| formula | space group | system | method | average volume per atom [Å³ per atom] | lab value |
|---|---|---|---|---|---|
| Aurivillius-phase strontium bismuth tantalate | Cmc21 | - | r²SCAN | 13.9 | volume = 13.65 Å³/atom (diffraction) |
| Cu2Ni3O5 | C2/m | - | r2SCAN+U | 9.4 | - |
| K2InBiI6 | R3 | - | PET-OMat-S (machine-learned potential) | 49.1 | - |
| Sr2Bi3 | Immm | - | r2SCAN+rVV10 | 35.0 | Sr2Bi3 (Pnna): volume = 35.03 Å³/atom (diffraction) |
| WTa6 | I4/mmm | - | PET-OMat-S (machine-learned potential) | 17.9 | - |
| U2Co2Au5Ge4 | I4/mmm | - | r²SCAN | 18.5 | - |
| TmFe2Si2 | I4/mmm | - | PBEsol | 14.4 | - |
| LiMnFeF6 | P321 | - | r2SCAN+U | 11.5 | - |
| rock salt silver bromide | - | - | rev-vdW-DF2 | 23.9 | volume = 24.07 Å³/atom (diffraction) |
| RbBiMnF6 | P312 | - | r2SCAN+U | 19.9 | - |
| Ni3Zn2Sn | P-3m1 | - | PET-OMat-S (machine-learned potential) | 13.3 | - |
| Ni0.75Mn0.25TiO3 | R-3 | random alloy | r2SCAN+U | 10.3 | - |
| AuCu3In2 | Amm2 | - | N12 | 15.9 | - |
| Sc3TiN4 | Cmmm | - | r²SCAN | 10.8 | - |
| Rh4CuZnGa2 | P4/mmm | P4/mmm order with 100% unlike pairs | r²SCAN | 13.3 | - |
| NbCuSi | P4/nmm | - | r²SCAN | 13.9 | - |